r2SCAN run on BaS3 [P-421m], +1% biaxial strain in the (001) plane finished: calculated direct band gap = 1.800 eV; vs experimental value: BaS3 (P-421m): optical gap 2.6 eV (give or take 0.1, at room temperature, from a Tauc plot of transmittance, on a polycrystalline film)